{"compound": "cubic perovskite potassium niobate", "system": "[001] axis strained uniaxially by +1%", "method": "vdW-DF-C09", "average volume per atom [Å3/atom]": 12.8, "measured": "unstrained KNbO3 (P4mm): volume = 12.98 Å³/atom (diffraction)"}
{"compound": "Zn4Pd5Nb", "space_group": "#123", "method": "DFT-r2SCAN", "average volume per atom [Å3/atom]": 14.4}